First-principles data

[r²SCAN] Sc3Mg2Hf in P4/mmm, no. 123: G = 35.4 GPa, Young's modulus E = 88.3 GPa, Poisson's ratio = 0.25, crystal density = 4.28 g cm⁻³, K = 58.2 GPa, universal anisotropy factor A_U = 2.4
[r²SCAN] MgZn3F8 in Cm, no. 8: G = 19.7 GPa, Young's modulus E = 55.0 GPa, Poisson's ratio = 0.40, crystal density = 3.89 g cm⁻³, K = 88.8 GPa, universal anisotropy factor A_U = 1.7
[r²SCAN+rVV10] YTaGe in P4/nmm: G = 63 GPa, Young's modulus E = 160 GPa
[r²SCAN] HfO2 (hafnia) in C2/m, no. 12: G = 55.5 GPa, Young's modulus E = 151 GPa, Poisson's ratio = 0.36, crystal density = 8.04 g cm⁻³, K = 183 GPa, universal anisotropy factor A_U = 1.6; vs experiment: HfO2 (P21/c): shear modulus = 109.2 GPa (powder, sonic resonance at room temperature), Young's modulus = 283.6 GPa (powder, sonic resonance at room temperature); HfO2 (PbCl2 type, Pnma): bulk modulus = 340 GPa; HfO2 (phase not stated): Poisson's ratio = 0.25 (bulk value), density = 10.108 g/cm³ (X-ray diffraction)
[r²SCAN+U] CuMgTi2O6 in P-1, no. 2: G = 78 GPa, Young's modulus E = 201 GPa
[r²SCAN+U] RbNi2F6 in Fd-3m, no. 227: G = 31.6 GPa, Young's modulus E = 81.4 GPa, Poisson's ratio = 0.29, crystal density = 4.13 g cm⁻³, K = 64.4 GPa, universal anisotropy factor A_U = 0.01
[r²SCAN] TaNiRh in P63/mmc: G = 90.2 GPa, Young's modulus E = 243 GPa, Poisson's ratio = 0.34, crystal density = 13.7 g cm⁻³, K = 260 GPa, universal anisotropy factor A_U = 0.79
[r²SCAN] AuGeTe in Pca21, no. 29: G = 25.1 GPa, Young's modulus E = 67.9 GPa, Poisson's ratio = 0.35, crystal density = 9.33 g cm⁻³, K = 76.1 GPa, universal anisotropy factor A_U = 0.18